First-principles data

We ran r2SCAN on β-N4Si3 (at 9 GPa) and found that its lowest optical phonon at the zone centre (negative if imaginary) is 178.3 cm⁻¹, its mean lattice thermal conductivity at 300 K is 176.0 W/(m K), its lattice thermal conductivity across the c axis at 300 K is 115.5 W/(m K), its lattice thermal conductivity along the c axis at 300 K is 297.1 W/(m K) and its mean lattice thermal conductivity at 300 K with a single isotope of each element is 184.5 W/(m K). As measured, N4Si3 (P63/m) at ambient pressure has a thermal conductivity of 30 W/(m K) (ceramic, hot-pressed with sintering aids) and a thermal conductivity of 69 W/(m K) (in the basal plane, 300 K). As measured, N4Si3 (β, P63/m) at ambient pressure has a thermal conductivity of 180 W/(m K) (along c, individual grain in sintered ceramic, thermoreflectance microscopy).
When Mo2O8Zr (C2/m) is calculated with HSE06+D3(BJ), the lowest optical phonon at the zone centre (negative if imaginary) is 56.75 cm⁻¹.
We ran MACE-MPA-0 (machine-learned potential) on TaAu6Ni2 (C2/m) and found that its lowest optical phonon at the zone centre (negative if imaginary) is 44.16 cm⁻¹.
When ordered GeS1.5Se0.5 (Pm) (+1% biaxial strain in the (100) plane) is calculated with r2SCAN+rVV10, the lowest optical phonon at the zone centre (negative if imaginary) is 100.3 cm⁻¹.